{"compound": "o-hafnium oxide", "space_group": "Pca2_1, #29", "system": "H(i)-Sc(Hf) pair", "method": "HSE", "remark": "the host may rearrange around Sc_Hf(+1)", "pairing energy for Fermi level at the host's own trapped hole's level (energy released on pairing) [eV]": 0.06}
{"compound": "monoclinic ordered SnSe0.2S0.8", "space_group": "C2/m, #12", "system": "holes", "method": "HSE06 + SOC", "thermoelectric power (TEP) at 300 K with doping of 1e+18 per cubic centimetre [μV/K]": 93, "thermoelectric power (TEP) at 300 K with doping of 1e+19 per cubic centimetre [μV/K]": 216, "thermoelectric power (TEP) at 300 K with doping of 1e+20 per cubic centimetre [μV/K]": 66}
{"compound": "P4mm PbTiO3(100)/Fm-3m SrF2(110)", "method": "r²SCAN+rVV10 with HSE06 band edges", "valence band lineup (PbTiO3 measured from SrF2) [eV]": 3.26, "conduction band lineup (PbTiO3 measured from SrF2) [eV]": -2.95}
{"compound": "triclinic Sr2Cu(HSeO3)2(SeO3)2", "space_group": "P-1, #2", "method": "r²SCAN", "remark": "without LO-TO splitting", "highest phonon wavenumber at q = 0 (without LO–TO splitting) [cm-1]": 3391}
{"compound": "orthorhombic NiMnO3", "space_group": "Pnma, #62", "expt.": "NiMnO3 (R-3): saturation moment per atom = 0.088 μB (298 K, room temperature, not ground state)", "method": "r²SCAN+U", "magnetic moment [μB/atom]": 0.00}
{"compound": "cubic Laves phase NbCr2", "method": "r²SCAN", "average QTAIM atomic volume of Nb [Å3]": 14.8, "average QTAIM atomic volume of Cr [Å3]": 13.3}
{"compound": "rhombohedral SiSF8", "space_group": "R3m, #160", "method": "r²SCAN+rVV10", "average volume per atom [Å^3/atom]": 14.3}
{"compound": "CaSc2HfO6", "space_group": "R3", "method": "r²SCAN", "B/G ratio": 2.14, "longitudinal wave velocity [km/s]": 7.05, "v_t [km/s]": 3.78, "average sound velocity [km/s]": 4.22, "θ_Debye [K]": 543, "minimum lattice contribution to the thermal conductivity [W/(m K)]": 1.5}
{"compound": "hexagonal K3IrO3", "space_group": "P6_3/mmc, #194", "method": "r²SCAN", "calculated energy gap [eV]": 1.32}
{"compound": "tetragonal AgAu5Ge", "space_group": "P4/mmm, #123", "method": "r²SCAN", "bare Drude plasma energy [eV]": 7.50, "smallest eigenvalue of the unscreened plasma frequency tensor [eV]": 7.34, "plasmonic quality factor −ε_1/ε_2 at 633 nm": 1.3, "solar absorptance α_s (opaque) [%]": 25, "VLT (10 nm film) [%]": 35, "bandwidth of hyperbolic dispersion [eV]": 0.00}
{"compound": "monoclinic SrAuO2", "space_group": "C2/m, #12", "method": "r²SCAN", "energy above the ground-state hull [meV per atom]": 49, "atomization energy per atom [eV/atom]": 4.41, "density ρ [g/cm^3]": 8.31, "energy of formation including the spin-orbit interaction [eV/atom]": -1.696}
{"compound": "orthorhombic Zr6Rh5Pt", "space_group": "Immm, #71", "method": "r²SCAN", "λ at the reflectance dip [nm]": 490, "dip reflectivity R_dip [%]": 36}
{"compound": "cubic TaNiIrZn", "space_group": "F-43m, #216", "method": "r²SCAN", "occupation n_5d per Ta atom": 4.2, "centroid of the occupied Ta 5d PDOS (E_F = 0) [eV]": -3.51, "occupation n_3d per Ni atom": 8.8, "centroid of the occupied Ni 3d PDOS (E_F = 0) [eV]": -2.59, "occupation n_5d per Ir atom": 8.1, "centroid of the occupied Ir 5d PDOS (E_F = 0) [eV]": -3.69}
{"compound": "tetragonal AgZn2InTe4", "space_group": "I-42m, #121", "system": "point defect F(Te)", "method": "r²SCAN+rVV10 with HSE06 band edges", "spectral width of the emission at T = 300 K (h⁺ capture, initial q = 0) [eV]": 0.43}
{"compound": "orthorhombic SrCu2S2", "space_group": "Pnma, #62", "method": "r²SCAN", "one-dimensional rms displacement of Sr atoms at 298 K [angstrom]": 0.096, "one-dimensional rms displacement of Cu atoms at 298 K [angstrom]": 0.123, "one-dimensional rms displacement of S atoms at 298 K [angstrom]": 0.090}
{"compound": "Fm-3m TiN(100) on top of R-3 CaMgC2O6(21-34)", "method": "r²SCAN+rVV10", "smallest cross-interface atomic separation [angstrom]": 2.13, "interface dipole potential [eV]": 0.126}
{"compound": "θ-alumina", "system": "V(O)-Ga(Al) pair", "method": "r²SCAN", "remark": "Ga_Al–v_O(+2) has rearranged away from the named sites", "pairing energy for Ga(Al)⁰ + V(O)²⁺ ⇌ (Ga(Al)–V(O))²⁺ (energy released on pairing) [eV]": 0.02}
{"compound": "Cu2CdSiSe2Te2", "space_group": "Fmm2", "system": "-2.25% biaxial strain in the (100) plane, other dimensions held", "method": "r²SCAN50", "calculated direct gap E_g,dir [eV]": 3.585}
{"compound": "Y2Ta2GeSi", "space_group": "P4mm", "method": "r²SCAN", "average volume per atom [Å^3/atom]": 20.9}
{"compound": "monoclinic Sc2(SeO3)2(SeO4)", "space_group": "P2_1/c, #14", "system": "point defect Cl(O), Wyckoff 4e, x = 0.23, y = 0.53, z = 0.48", "method": "r²SCAN with HSE06 band edges", "emission FWHM at 300 K for electron capture in charge state +1 [eV]": 0.80}
{"compound": "wurtzite gallium nitride", "system": "H(i)-F(N) pair", "method": "r²SCAN", "trap level E_t − E_v (3+/+) [eV]": 0.57}
{"compound": "hexagonal W3Se4S2", "space_group": "P-6m2, #187", "system": "point defect V(S)", "method": "r²SCAN+rVV10 with HSE06 band edges", "remark": "further charges may be stable; The perfect crystal gains by a distortion that a defect or a carrier set off in another calculation, so it is probably unstable at 0 K, and these numbers are for the undistorted form", "zero-phonon transition energy for hole capture by the q = -1 defect [eV]": 0.90, "reorganisation energy λ for hole capture by a centre of charge -1 [eV]": 0.10, "mean phonon energy ħω for hole capture at q = -1 [meV]": 22, "lower limit on the Huang–Rhys factor for hole capture by a center of charge -1": 4.3, "classical activation energy for non-radiative capture of a hole by the defect with charge -1 [eV]": 1.67, "peak photon energy emitted if hole capture by the -1 charge state is radiative [eV]": 0.80}
{"compound": "AlB2N3", "space_group": "I-4m2", "system": "+2.25% biaxial strain in the (110) plane", "method": "HSE", "calculated energy gap [eV]": 4.22}
{"compound": "orthorhombic germanium dioxide", "space_group": "Pna2_1, #33", "system": "uniaxial strain ε = -1% along [100]", "expt.": "unstrained GeO2 (P42/mnm): volume = 9.26 Å³/atom (diffraction)", "method": "GGA-PBEsol", "average volume per atom [Å^3/atom]": 15.5}